Laboratory data

## CuCN2 (Cmcm, Z = 4, diffraction)
Measured results
conventional cell volume: 173.8 Å³

## GdFe2 (Fd-3m, 24 atoms per cell, as prepared, not degassed, possible hydrogen contamination)
Measured results
conventional cell volume: 399.8 Å³

## Nd2CuTe2S2O14 (P-1, Z = 1, 298 K, diffraction)
Measured results
conventional cell volume: 295.9 Å³

## TbGe2Pt (Immm, 32 atoms per cell, diffraction)
Measured results
conventional cell volume: 612.5 Å³

## KZnF3 (cubic perovskite, Pm-3m, 5 atoms per cell, X-ray diffraction)
Measured results
conventional cell volume: 66.68 Å³

## FeTiO3 (ilmenite, R-3, hexagonal axes, Z = 6, 298 K)
Measured results
conventional cell volume: 315.5 Å³

## CdC6O4N2H2 (P21/c, Z = 4, 298 K, diffraction)
Measured results
conventional cell volume: 674.8 Å³

## Zn2TiO4 (β, cubic spinel, Fd-3m, 56 atoms per cell)
Measured results
conventional cell volume: 607 Å³

## SrFe12O19 (magnetoplumbite, P63/mmc, Z = 2, 298 K)
Measured results
conventional cell volume: 684.9 Å³

## FeSe (P63/mmc, Z = 2, diffraction)
Measured results
conventional cell volume: 68.25 Å³

## Cu2NiSn (Cu2MnAl type, Fm-3m, Z = 4)
Measured results
conventional cell volume: 211.5 Å³

## ScNi3B (antiperovskite, Pm-3m, Z = 1)
Measured results
conventional cell volume: 53.84 Å³

## YN (Fm-3m, 8 atoms per cell, powder)
Measured results
conventional cell volume: 117.2 Å³

## PbAl12O19 (magnetoplumbite, P63/mmc, 64 atoms per cell)
Measured results
conventional cell volume: 590.5 Å³

## CaCrF6 (R-3, hexagonal axes, Z = 3)
Measured results
conventional cell volume: 349 Å³

## PrH3CSO7 (P43, Z = 4, 296 K, diffraction)
Measured results
conventional cell volume: 573 Å³